Computed values

compound; symmetry; functional; estimated Stokes shift for trivalent cerium [eV]; estimated bandwidth of each component of the Ce³⁺ emission doublet at 300 K [meV]
Li₂Ba₂SrCaSi₂N₆; C2/c, #15; an estimate of Ce³⁺'s light (r²SCAN+U ΔSCF and a learned potential's force constants); 0.67; 338
Cs3Sr2F7; I4/mmm; an estimate of Ce³⁺'s light (PBEsol ΔSCF and a learned potential's force constants); 0.21; 186
BaMgO₂; P3₁21, #152; an estimate of Ce³⁺'s light (r²SCAN+U ΔSCF and a learned potential's force constants); 0.38; 250
CaMgW₂O₈; P2₁/c, #14; an estimate of Ce³⁺'s light (r²SCAN+U ΔSCF and a learned potential's force constants); 0.53; 297
NaGdO2; R-3m; an estimate of Ce³⁺'s light (PBEsol ΔSCF and a learned potential's force constants); 0.15; 162
Li₄BaCa₂Si₂N₆; C2/m, #12; an estimate of Ce³⁺'s light (r²SCAN+U ΔSCF and a learned potential's force constants); 0.30; 230
Gd(CN₂)Cl; P2₁/m, #11; an estimate of Ce³⁺'s light (r²SCAN+U ΔSCF and a learned potential's force constants); 0.43; 262